First-principles data

| Formula | Space group | System | Method | Remark | Result | experimental value |
|---|---|---|---|---|---|---|
| BaCu2In (11-20) | #166 | 6.7 Å thick film | PET-OMat-S (machine-learned potential) | - | surface energy σ 0.7 J/m^2 | - |
| Fm-3m Ni(110) on Pnma SrY2O4(001) | - | - | r2SCAN+rVV10 with HSE06 band edges | this method failed a lab check: a barrier's change between two metals on one substrate | n-type Schottky barrier 2.04 eV; p-type Schottky barrier 3.26 eV | - |
| D022 TaPd3 | - | - | r2SCAN | - | cell volume per atom 15 Å^3/atom | volume = 15.01 Å³/atom (diffraction) |
| τ-MnAl | - | - | PBEsol | - | a-axis resistivity at 300 K 14 micro-ohm cm; electrical resistivity along the c axis at 300 K 15 micro-ohm cm | - |
| ScFe2GaC | #63 | - | r2SCAN | - | shear modulus G 52.6 GPa; elastic modulus (E) 140 GPa; transverse contraction ratio 0.33; mass density 6.02 g/cc; bulk modulus under hydrostatic loading 134 GPa; elastic anisotropy (universal index) 0.99 | - |
| ZrSi2 | #62 | - | r2SCAN | metallic, and in good metals electrons carry most of the heat | electronic thermal conductivity κe at 300 K estimated using the Wiedemann-Franz law 26 W/m-K; Pugh's ratio B/G 1.33; longitudinal elastic wave velocity (vl) 7.03 km/s; transverse speed of sound 4.31 km/s; Debye velocity 4.75 km/s; θD 550 K; amorphous limit of the lattice thermal conductivity 1.3 W/m-K | ZrSi2 (Cmcm): Debye temperature = 678 K |
| La2(SeO4)3 | #15 | - | HSE06 | - | calculated electronic band gap 6.2 eV | - |
| ordered ZnSe0.8Te0.2 | #119 | -1% (100) biaxial strain | HSE06 | - | calculated smallest direct gap 1.998 eV; strain energy Es 1.717 meV/atom; average in-plane stress (tensile positive) -1.141 GPa | - |
| Ca3Ag4Ge4 | Immm | - | r2SCAN | - | ⟨V_Bader⟩(Ca) 14.2 Å3; ⟨V_Bader⟩(Ag) 21.9 Å3; ⟨V_Bader⟩(Ge) 25.1 Å3 | - |
| ScAlN2(010) (Pmc2_1) [wurtzite (10-10)] on top of BaO2(001) (I4/mmm) | - | - | r2SCAN+rVV10 with HSE06 band edges | - | valence-band edge of the film above that of the substrate 1.13 eV; conduction-band edge of the film above that of the substrate 1.49 eV | - |
| V2Te2O9 | P21/c | self-trapped electron | r2SCAN | - | self-trapping energy EST 0.60 eV; level position below the CBM 1.32 eV; strain energy of the distorted lattice 0.72 eV; hopping barrier 0.25 eV | - |
| Cd2(SO4)(OH)2 | #15 | N-for-O substitution, Wyckoff position 8f (0.11, 0.42, 0.41), at the chemical potential limit most favorable to the defect | r2SCAN with HSE06 band edges | - | formation energy at the VBM for charge state +1 2.61 eV; formation energy at the VBM for charge state 0 3.57 eV; formation energy at the VBM for charge state -1 5.90 eV | - |